Formula & Symmetry & Case & Method & Remark & Result & measured \\
\hline
Ba₂LaYSe₄ & P2/m & neutral Y_Ba (site 1 of 2), 32-atom cell & N12 & - & DOS within ~0.4 eV of E_F 0.666 states/eV per atom & - \\
TiRhCuAl & F-43m & - & HSE06 & - & c44 93.66 GPa; VRH Poisson's ratio 0.347; polycrystalline longitudinal elastic wave velocity v_l 5.943 km/s; polycrystalline transverse sound velocity 2.875 km/s; Debye temperature (elastic) 400.9 K & - \\
MgZnO2 & P3m1 & +1% biaxial strain in the (0001) plane & r²SCAN & - & cell volume per atom 11.9 A^3/atom & - \\
Rb₂VCl₃F & Immm & +2.4% uniaxial strain along [001], other dimensions held & CHGNet 0.3.0 (machine-learned potential) & not the ground state & lowest zone-centre optic mode frequency (negative when imaginary) 16.69 cm⁻¹ & - \\
CaSn2Te3 & P-3m1 & -2% biaxial strain in the (0001) plane & PBEsol & - & CBM effective mass 0.15 m₀ & - \\
SrAl₂HfO₆ & R3 & - & HISS & - & CBM effective mass 1.13 m₀ & - \\
Rb₂VO(P₂O₇) & P2₁2₁2₁ & - & r²SCAN+U & - & site-resolved magnetic moment (V) 0.71 μB & - \\
Sc2IrPd3Sn4 & P-4m2 & - & r²SCAN & - & imaginary dielectric function ε_2 (interband only) at 3 eV 9.7; imaginary dielectric function ε_2 (interband only) at 5 eV 7.0 & - \\
Li₃Mn₃Ti₂O₁₀ & P1̄ & - & r²SCAN+U & - & max. atomic moment 3.36 μB; J_s 0.00 T; FM stabilisation energy against the most favourable competing order -13 meV per magnetic atom & - \\
Sr2NBr & P63/mmc & - & r²SCAN+rVV10 & - & cell volume per atom 24.2 A^3/atom & Sr2NBr (R-3m): volume 24.37 Å³/atom (diffraction) \\
TiNb₂NiCu₆ & P4mm & - & AM05 & - & cell volume per atom 13.0 A^3/atom & - \\
C₂H₃HgClN & P2₁/m & - & rVV10 & - & cell volume per atom 14.2 A^3/atom & - \\
CdAsP & I212121 & holes & r²SCAN+SOC & The undoped crystal's own electrons and holes change the coefficient by 10 μV/K or more up to 10¹⁸ per cm³ at 900 K, and the second set's often at heavier doping and lower temperature too. Those values hang on the gap, and on giving electrons and holes the same relaxation time. r2SCAN usually makes a gap too narrow. HSE06 gives these bands a gap of 1.16 eV & peak thermoelectric power factor per relaxation time at 300 K 10 ×10¹⁰ W/(m K² s); peak thermoelectric power factor per relaxation time at 600 K 27 ×10¹⁰ W/(m K² s); peak thermoelectric power factor per relaxation time at 900 K 44 ×10¹⁰ W/(m K² s) & - \\
NaSnN & R3m & - & HSE06+D3 & - & calculated smallest valence-to-conduction band separation at the same k-point 2.50 eV; density 5.22 g cm⁻³; formation energy ΔE_cp relative to the most competing phases 31 meV atom⁻¹ & - \\
Zn3TeSe2 & Cc & Li on Zn's site, site 4a at 0.02 0.24 0.5 & r²SCAN+rVV10 with HSE06 band edges & - & acceptor level (0/-1) above E_v 0.06 eV; acceptor level (0/-1) below E_c 2.21 eV & - \\
ordered TiTe₀.₅S₁.₅ & Pm & - & r²SCAN+rVV10 & - & imaginary dielectric function ε_2 (interband only) at 3 eV 6.7; imaginary dielectric function ε_2 (interband only) at 5 eV 8.3 & - \\
CaCeAs2 & R-3m & - & r²SCAN+rVV10 & - & ΔH_f -1.51 eV/atom & - \\
MgIr₂Ga & Fm3̄m & - & PBEsol & - & cell volume per atom 14.0 A^3/atom & - \\
Y₃Pd₂AuIn₃ & P6̄2m & - & r²SCAN & - & absorption cross section per unit volume of a small sphere in water from 400 to 700 nm 16 μm²/μm³; absorption cross section per unit volume of a small sphere in water from 700 to 1350 nm 4.7 μm²/μm³ & - \\
WN₂(311) surface & Fd3̄m & terminated by a half layer of N over W, from the bulk band edges & HSE06 & - & CBM depth below vacuum 4.48 eV & - \\
Sr₅Ca₇ & Pmm2 & - & r²SCAN & - & C44 12.9 GPa; C55 11.8 GPa; C66 3.2 GPa & - \\
NiSiP & F4̄3m & - & HSE06 & doubtful: it includes the strain energy of another functional's geometry & ΔH_f -0.13 eV/atom & - \\
Al₂Ga₂N₃As & P3m1 & -2.4% uniaxial strain along [0001] & HSE06 & - & calculated band gap 0.00 eV & - \\
Bi₂WO₆ & Cmc2₁ & - & r²SCAN & - & calculated smallest valence-to-conduction band separation at the same k-point 2.86 eV; calculated fundamental gap including spin–orbit effects 2.64 eV & - \\
Rb₂BeH₄(111) surface & Pnma & - & r²SCAN & - & surface energy per unit area 0.30 J/m^2 & - \\
Sr₃VSi₂O₈ & P3̄m1 & - & r²SCAN+SOC & - & V orbital moment for magnetization along the a axis -0.025 μB & - \\
NaO2Cl & Cmcm & - & vdW-DF2 & - & calculated minimum direct band gap 2.515 eV & - \\
HfNb–amorphous HfO₂ interface & - & - & r²SCAN with HSE06 band edges & a learned potential made the glass; doubtful & p-type Schottky barrier height 4.30 eV & - \\
Ta5B2P & I4/mcm & (001) surface, ending in 2 Ta over TaB2 & r²SCAN & - & E_vac − E_F 4.52 eV & - \\
Sc₃Mg₄Al(011) surface & Immm & terminated by Mg over Sc and Al & r²SCAN & - & E_vac − E_F 3.65 eV & - \\
Ge/Si0.375Ge0.625 on Si0.25Ge0.75(001) & - & - & HSE06+SOC & - & conduction band lineup (Si₀.₃₇₅Ge₀.₆₂₅ measured from Ge) -0.172 eV; valence band lineup (Ge measured from Si₀.₃₇₅Ge₀.₆₂₅) 0.337 eV; calculated E_g(Ge) 0.704 eV; calculated E_g(Si₀.₃₇₅Ge₀.₆₂₅) 0.869 eV & - \\
Ta₄CuAu₂ & Cmmm & - & PET-OMat-S (machine-learned potential) & - & cell volume per atom 17.0 A^3/atom & - \\